At the DFT-r2SCAN level, the (112) surface of Rh3Cu (I4/mmm) shows a vacuum work function of 5.09 eV.

At the r2SCAN+rVV10 level, SSiTe (I2₁2₁2₁, No. 24) shows a crystal density of 3.74 g/cm^3, a signed distance to the hull of all other phases (positive above) of 46 meV per atom and a cohesive energy per atom of 3.84 eV atom⁻¹.

According to r2SCAN+rVV10, the (101̄1) facet of Bi₂Mg₂Sr (P3̄m1, No. 164) (terminated by Mg over Bi) has a specific surface energy of 0.50 J/m².

At the r2SCAN+rVV10 shifted to the HSE06 gap level, FrH₄K₃ (I4/mmm, No. 139) shows a long-wavelength refractive index of 1.66, an optical dielectric constant of 2.74, a n at 589 nm of 1.71, a Δn (long-wavelength limit) of 0.013, a birefringence at a wavelength of 589 nm of 0.015 and an Abbe number (ν_d) of 16.

At the r2SCANh level, silver orthomolybdate (Fd3̄m, No. 227) (remark: the highest polar mode's) shows a Γ-point TO mode frequency of 799 cm-1.

According to DFT (LDA), IrGe (P63/mmc) has a mean atomic volume of 15.7 Å^3/atom. When IrGe (Pnma) is measured, the volume is 15.37 Å³/atom (diffraction).

According to DFT-PBEsol, diindium sulfide (C2/m, No. 12) has a lowest Γ-point phonon frequency excluding acoustic modes (imaginary reported as negative) of 35.45 cm-1.

According to DFT-r2SCAN, BaGdZn3GaO7 (P63mc) has a magnitude of the Gd quadrupole coupling constant of 19.5 MHz, a highest pure quadrupole resonance frequency of gadolinium of 9.73 MHz, a V_zz at the Zn nucleus of -4.57 ×10²¹ V/m², a quadrupole asymmetry parameter for zinc of 0.48, a magnitude of the Zn quadrupole coupling constant of 13.5 MHz and a highest pure quadrupole resonance frequency of zinc of 3.88 MHz.

At the r2SCAN-L level, BeI2 (I41/acd) shows a ΔH_f of -0.63 eV atom⁻¹. Experimentally, BeI2 (phase not stated) has a formation enthalpy of -192.5 kJ/mol (298.15 K).

According to DFT-r2SCAN, BiMg₆Pd₂ (Immm, No. 71) has a mean atomic volume of 21.3 Å^3/atom.

At the DFT-r2SCAN level, the (0001) facet of N₂ScTa (P6₃/mmc, No. 194) (terminated by half a plane of Sc over N) shows a tensile surface stress τ averaged over in-plane directions of 0.3 N/m.

According to MACE-MPA-0 (machine-learned potential), the (100) facet of Ag₂AuSn (I4̄m2, No. 119) (8.6 Å film) has a specific surface energy of 0.63 J/m².

At the DFT-r2SCAN level, NiPt₂ (Cmcm, No. 63) shows a CIELAB lightness of 88, a colour parameter a* of 0.00, a CIELAB yellow-blue coordinate b* of 4 and a C* of 4.

According to DFT-r2SCAN, MgIrCu (Imma) has a ΔH_f of -0.22 eV atom⁻¹.

According to r2SCAN's bands fitted to HSE06's (with spin-orbit coupling), Ruddlesden–Popper O₇Sn₂Sr₃ (Cmc2₁, No. 36) has an E_g of the adopted band structure in HSE06 with spin-orbit interaction of 4.11 eV.

At the DFT-r2SCAN level, Ca₅N₆Si₂ (C2/c, No. 15) (at 300 K) shows a Λ_median of heat-carrying phonons of 3.4 nm, a κ-weighted median phonon speed of 2.4 km s⁻¹ and a median phonon lifetime (heat-carrying modes) of 1.6 ps.